According to r2SCAN, RbKBr2 (P4/mmm) has a non-SOC r2SCAN band gap of 5.01 eV.
At the r2SCAN level, HO7P2Tl (P21/c) shows a non-SOC r2SCAN band gap of 2.68 eV.
In the lab, GeIn2Na2S6 (Cc) shows a band gap of 3.17 eV (powder, 298 K, UV-vis diffuse reflectance). At the r2SCAN level, GeIn2Na2S6 (Cc) shows a non-SOC r2SCAN band gap of 2.75 eV.
According to r2SCAN, BrCl5Rb2Si (I4mm) has a non-SOC r2SCAN band gap of 3.06 eV.
According to r2SCAN, Ag3ClO4S (P-43m) has a non-SOC r2SCAN band gap of 1.67 eV.
According to r2SCAN, NbO5Se (P1) has a non-SOC r2SCAN band gap of 3.18 eV.
At the r2SCAN level, AgHgIS (P212121) shows a non-SOC r2SCAN band gap of 1.81 eV.
At the r2SCAN level, KIBr (C2/m) shows a non-SOC r2SCAN band gap of 2.14 eV.
According to r2SCAN, Ag2MgGeS4 (I-4) has a non-SOC r2SCAN band gap of 1.74 eV.
According to r2SCAN, C3H4AgN3 (Pna21) has a non-SOC r2SCAN band gap of 4.02 eV.
At the r2SCAN level, CaNaO12ScSi4Zn (C2) shows a non-SOC r2SCAN band gap of 5.44 eV.
According to r2SCAN, Fr2PoO3 (P-3) has a non-SOC r2SCAN band gap of 3.59 eV.